Simulation summary

GGA-PBEsol run on orthorhombic Au₂BaP₄ (space group Fddd) finished: average volume per atom = 21.9 Å³ per atom [experiment: volume = 22.54 Å³/atom (293 K, diffraction)]
r²SCAN run on orthorhombic ScPrS₃ (space group Pnma) (remark: 4f levels left out) finished: ΔE_hull = 0.0 meV atom⁻¹, ρ_calc = 4.15 g/cm^3
GGA-PBEsol run on orthorhombic Sc₄Se₃S (space group Cmmm), phosphorus replacing selenium (P_Se) (site 2 of 2), 1 out of 12 finished: substitution energy E_sub = -0.19 eV
HSE06 run on trigonal Cd₂SeS (space group P3m1), fluorine replacing selenium (F_Se) finished: ε(+/0) − Ev = 1.71 eV, donor ionization energy (+/0) = 0.02 eV
r²SCAN+rVV10 run on TaNb2Te4S2 (space group P3m1) finished: saturation magnetisation μ_0M_s = 0.033 T, spin polarization at EF = -38 %
r²SCAN run on Cu on amorphous HfO2 (remark: a learned potential made the glass) finished: work function of the separated electrode = 4.281 eV, unrelaxed work of adhesion = 1.298 J/m²
r²SCAN run on tetragonal CuSrLi₃N₂ (space group I4₁md) finished: mean Bader basin volume V_Bader of Li = 3.3 Å3, mean Bader basin volume V_Bader of Sr = 19.5 Å3, mean Bader basin volume V_Bader of Cu = 21.3 Å3, mean Bader basin volume V_Bader of N = 21.8 Å3
r²SCAN run on hexagonal Ca₂NI (space group P6₃/mmc), calculated at 300 K finished: a-axis lattice thermal conductivity = 4.7 W/(m K), lattice thermal conductivity along the b axis = 4.7 W/(m K), phonon thermal conductivity parallel to c = 3.1 W/(m K)
r²SCAN run on tetragonal HgBeGeS₄ (space group I4̄) finished: softest optical mode frequency at q = 0 (negative if unstable) = 57.62 cm-1
r²SCAN run on rhombohedral AgRhLa₂ (space group R3m) finished: average volume per atom = 28.7 Å³ per atom
r²SCAN run on cubic V₄AlSe₈ (space group F4̄3m) finished: magnetization M = 0.38 μ_B/atom
r²SCAN+rVV10 run on cubic TlKGeCl₆ (space group F4̄3m) finished: electron effective mass m* = 0.45 m0
r²SCAN run on cubic Al₁₈Mo₂Mg₃ (space group Fd3̄m) finished: average linear thermal expansion coefficient at 300 K = 12.6 ppm/K, average linear CTE (300–1000 K) = 13.7 ppm/K, mean linear CTE at 300 K (full QHA) = 13.4 ppm/K, thermodynamic Gruneisen parameter (300 K) = 1.63, thermal pressure slope αV·KT at 300 K = 3.6 MPa/K, zero-point lattice expansion ΔV/V = 0.70 % of volume
rev-vdW-DF2 run on rhombohedral SnSe₂ (space group R3̄m), +2% [112̄0] uniaxial strain finished: average volume per atom = 27.1 Å³ per atom [experiment: unstrained SnSe2 (P-3m1): volume = 25.73 Å³/atom (diffraction)]
r²SCAN+rVV10 run on OsP₂(010)/Ba₄Sb₂O(101) junction finished: work of separation (WoS) = 1.14 J/m², minimum interfacial distance = 2.67 Å, interface dipole potential = 3.09 eV
r²SCAN+U+rVV10 run on CdCl2-type CoCl₂, calculated at 600 K finished: a-axis lattice thermal conductivity = 3.8 W/(m K), lattice thermal conductivity along the b axis = 3.8 W/(m K), phonon thermal conductivity parallel to c = 0.64 W/(m K)
HSE06 run on chalcopyrite CdGeAs₂, ruthenium replacing germanium (Ru_Ge), 10% Ru substitution finished: cell length a = 5.966 Å, unit-cell parameter c = 11.33 Å, avg. dopant–NN distance (4 neighbors) = 2.352 Å, volume change per atom = -0.505 %
r²SCAN run on cubic Sc₆CSb₂ (space group Fm3̄m) finished: occupation n_5p per Sb atom = 4.0, mean energy of the filled antimony 5p states measured from the Fermi level = -3.83 eV
GGA-PBEsol run on cubic AlHfSr₂O₆ (space group Fm3̄m) (remark: without LO-TO splitting) finished: maximum zone-center phonon frequency (no LO-TO splitting) = 798 cm-1
r²SCAN+SOC run on orthorhombic SnPbS₃ (space group Pnma), mobile holes (h⁺) (remark: The undoped crystal's own electrons and holes change the coefficient by 10 μV/K or more up to 10¹⁸ per cm³ at 900 K, and the second set's often at heavier doping and lower temperature too. Those values hang on the gap, and on giving electrons and holes the same relaxation time. r2SCAN usually makes a gap too narrow. HSE06 gives these bands a gap of 1.56 eV) finished: absolute Seebeck coefficient S(T = 600 K) at doping level N = 1e+18 cm⁻³ = 606 uV/K, absolute Seebeck coefficient S(T = 600 K) at doping level N = 1e+19 cm⁻³ = 408 uV/K, absolute Seebeck coefficient S(T = 600 K) at doping level N = 1e+20 cm⁻³ = 214 uV/K, absolute Seebeck coefficient S(T = 600 K) at doping level N = 1e+21 cm⁻³ = 46 uV/K
r²SCAN+rVV10 with HSE06 band edges run on Ia-3 Sc2O3(100) on R-3m BaNiF6(10-10) finished: Ev(film) - Ev(substrate) = 2.10 eV, Ec(film) - Ec(substrate) = 3.81 eV
optB88-vdW run on triclinic Nb₂O₂IBr₃ (space group P1) finished: average volume per atom = 24.1 Å³ per atom
r²SCAN run on HoNiAl (space group P-62m) (remark: metallic, and in good metals electrons carry most of the heat) finished: Wiedemann–Franz estimate of κe at T = 300 K = 18 W/(m K), ratio of bulk to shear moduli (K/G) = 2.67, longitudinal acoustic velocity = 4.43 km s⁻¹, shear-wave speed cs = 2.21 km s⁻¹, mean sound speed = 2.48 km s⁻¹, θ_Debye = 284 K, κ_min = 0.73 W/(m K)
r²SCAN run on rhombohedral Pd₂HfLa (space group R3̄m) finished: unscreened free-electron (Drude) plasma energy = 3.86 eV, lowest unscreened intraband plasma energy over electric-field directions = 2.87 eV, lowest volume plasmon energy Ep = 11.66 eV, plasmonic figure of merit −ε′/ε″ at 633 nm = 0.24, total solar absorptance of an opaque surface = 44 %, daylight transmittance of a 10 nm film = 32 %